Simulation summary

formula  space group  case  method  remark  result  observed
AlP0.9375Sb0.0625/GaAs0.875P0.125 heterojunction grown on GaP(001)  -  -  HSE06 + SOC  -  CBM of GaAs0.875P0.125 relative to AlP0.9375Sb0.0625 0.651 eV; VBM of AlP0.9375Sb0.0625 relative to GaAs0.875P0.125 -0.829 eV; computed band gap Eg of AlP0.9375Sb0.0625 1.74 eV; computed band gap Eg of GaAs0.875P0.125 1.56 eV  -
triclinic C10H11Br2CuNO5S  No. 2  -  r2SCAN+rVV10  -  conduction-band density-of-states effective mass 14 m_0; CB effective density of states at 300 K 1.3e+21 cm^-3; spacing of the two lowest conduction bands in the spin channel of the CBM 0.00 eV; spin splitting between the conduction band edges 1.03 eV; hole eff. mass 9.6 m_0; hole density-of-states effective mass 3.5 m_0  -
Sc5Zr4Zn  P4/mmm  -  r2SCAN meta-GGA  -  minimum scandium–zinc bond distance d_min 2.90 Å; minimum scandium–zirconium bond distance d_min 3.20 Å; distance between nearest scandium atoms 3.22 Å  -
rhombohedral NaInS2  No. 166  temperature: 300 K  r2SCAN meta-GGA  -  median mean free path of heat-carrying phonons 12 nm; median group speed of heat-conducting phonon modes 2.5 km/s; median relaxation time of heat-carrying phonons 4.7 ps  -
beta-Ga2O3  No. 12  Li_{Ga}-Li_{Ga} associate  HSE06 hybrid DFT  -  metastable (1-/2-) double acceptor level above the valence band 2.19 eV; metastable (1-/2-) double acceptor level below the conduction band 2.00 eV; metastable (2-/3-) triple acceptor level above the valence band 2.17 eV; metastable (2-/3-) triple acceptor level below the conduction band 2.01 eV  -
Bi20.2Te16.5O63.3 glass  -  -  r2SCAN+rVV10  a learned potential made the glass  harmonic vibrational heat capacity per unit mass at 500 K 0.313 J g⁻¹ K⁻¹; harmonic vibrational heat capacity per unit mass at 600 K 0.320 J g⁻¹ K⁻¹  -
CaAg4Al  Cmmm  -  r2SCAN meta-GGA  -  worst-axis ρ0λ 16.1 ×10⁻¹⁶ Ω m²  -
C22H24Eu2O16  P-1  -  r2SCAN+rVV10  -  effective electron mass at 7° to the a direction 18 m_0; conduction-band effective mass 11° off the ac-plane normal 44 m_0  -
monoclinic Hf2TiO6  No. 12  -  r2SCAN meta-GGA  -  mh* (harmonic average over directions) 3.256 m_0; highest Gamma-point phonon wavenumber of the calculated cell 794.8 cm⁻¹; E_mix (ref. HfO2 and TiO2, both C2/m) 11.38 meV per atom  -
orthorhombic La2Pt8As  No. 38  -  r2SCAN meta-GGA  -  formation energy from the elements -0.95 eV/atom  -
trigonal CsKPb2As2  No. 156  -  r2SCAN+rVV10  -  formation energy from the elements -0.47 eV/atom  -
Ca3Ag2Ga9  Immm  temperature: 1200  PET-MAD, by classical dynamics  -  average linear CTE (300–1200 K, MD with a universal MLIP) 33.1 ×10⁻⁶ K⁻¹  -
Hf2Ti  Pnma  -  r2SCAN meta-GGA  -  real part of the dielectric function at 633 nm -0.41; ε2 at 633 nm 27  -
monoclinic Tl5LaSe4  No. 12  -  r2SCAN+rVV10 shifted to the HSE06 gap  -  index of refraction at 589 nm along a principal axis tilted 5° from a 3.81; b-axis refractive index at 589 nm 3.93; principal refractive index at 589 nm (axis nearly normal to the ab plane) 4.09  -
rhombohedral GaAlO3  No. 155  V_{Al}, growth conditions giving the lowest defect formation energy  r2SCAN with HSE06 band edges  -  E_form (EF at midgap) 3.06 eV  -
Zr0.486Ce0.514O2  No. 225  disordered solid solution  r2SCAN meta-GGA  -  average Zr–O nearest-neighbor distance 2.26 Å; average Ce–O nearest-neighbor distance 2.34 Å  -
hexagonal Nd(0001)/rhombohedral LaCuO2(01-12) interface  -  -  r2SCAN+rVV10 with HSE06 band edges  this method failed a lab check: a barrier's change between two metals on one substrate; 4f levels left out  n-SBH 1.02 eV; p-SBH 2.80 eV  -
tetragonal Sc5Mg2Hf  No. 139  -  r2SCAN meta-GGA  -  interband ε2 at 0.5 eV 68; interband ε2 at 0.75 eV 53; interband ε2 at 1 eV 38; interband ε2 at 1.25 eV 26; interband ε2 at 1.5 eV 16; interband ε2 at 2 eV 20  -
Mg3Pd  P63cm  -  r2SCAN meta-GGA  -  elastic stiffness C11 97.5 GPa; elastic stiffness C12 47.3 GPa; elastic stiffness C13 47.3 GPa; elastic stiffness C33 94.1 GPa; elastic stiffness C44 15.9 GPa  -
hexagonal ScIrSi  No. 189  -  r2SCAN meta-GGA  -  average net Bader charge per Sc atom 1.61 e; average net Bader charge per Ir atom -1.47 e; average net Bader charge per Si atom -0.15 e  -
hexagonal ErIrSn(11-21) slab  No. 189  IrSn termination above Er and, on the other side, 2 Ir termination above 2 Er  r2SCAN meta-GGA  -  average surface energy 1.28 J/m²; half the trace of the mean surface stress tensor (tensile positive) 1.7 N/m  -
zinc-blende GaAs  -  -  vdW-DF3-opt2  without LO-TO splitting  maximum zone-center phonon frequency (no LO-TO splitting) 256 cm⁻¹  highest zone-centre phonon = 267.5 cm⁻¹ (zone-centre TO phonon)
cubic MoFeGe  No. 216  temperature: 600 K  r2SCAN meta-GGA  -  ω at 50% κph accumulation (100 nm grains) 152 cm⁻¹; ω at 90% κph accumulation (100 nm grains) 233 cm⁻¹  -
C10H10AgClN4O4S  P21212  -  r2SCAN+rVV10  -  nitrogen 2p occupation number per atom 3.6; normalized first moment of the occupied N 2p projected density of states about the VBM -4.64 eV; hydrogen 1s occupation number per atom 0.7; normalized first moment of the occupied H 1s projected density of states about the VBM -6.11 eV; sulfur 3p occupation number per atom 3.9; normalized first moment of the occupied S 3p projected density of states about the VBM -2.16 eV  -
RbLuCuTe3  Cmcm  -  r2SCAN+rVV10  -  density of electronic states at εF 0.48 per eV per atom  -
orthorhombic Ca2PO3N(100) slab  No. 62  O termination above Ca  r2SCAN meta-GGA  -  surface formation energy 1.27 J/m²  -
PtInGa  Pnma  -  r2SCAN meta-GGA  -  absorption cross section per unit volume of a small sphere in water from 400 to 700 nm 27 μm²/μm³; absorption cross section per unit volume of a small sphere in water from 700 to 1350 nm 2.1 μm²/μm³  -
triclinic C32H40Cl4N2Pd  No. 2  -  r2SCAN+rVV10  -  carbon 2p occupation number per atom 2.9; normalized first moment of the occupied C 2p projected density of states about the VBM -4.99 eV; chlorine 3p occupation number per atom 5.5; normalized first moment of the occupied Cl 3p projected density of states about the VBM -1.84 eV  -
rhombohedral Sr2Au15Sn2  No. 166  -  r2SCAN meta-GGA  -  real part of the dielectric function at 633 nm -9.4; ε2 at 633 nm 13  -
tetragonal Zn4SSe2Te  No. 121  -1% axial strain in the [001] direction  DFT-LDA  -  V/N 22.2 Å³ per atom  -
monoclinic Mg2ScNbN4  No. 10  -  r2SCAN meta-GGA  -  elastic stiffness C44 153 GPa; elastic stiffness C55 121 GPa; elastic stiffness C66 141 GPa; elastic stiffness C15 24.9 GPa; elastic stiffness C25 -26.5 GPa; elastic stiffness C35 -31.1 GPa  -
monoclinic LiAlSi4O10  No. 13  -  r2SCAN meta-GGA  -  maximum phonon frequency 1280 cm⁻¹; maximum longitudinal phonon frequency at the Gamma point 1280 cm⁻¹; DOS-weighted average phonon frequency ωav 539 cm⁻¹; Debye temperature from the mean phonon frequency 1035 K; width of the largest phonon bandgap 203 cm⁻¹; ZPE 100.3 meV per atom  -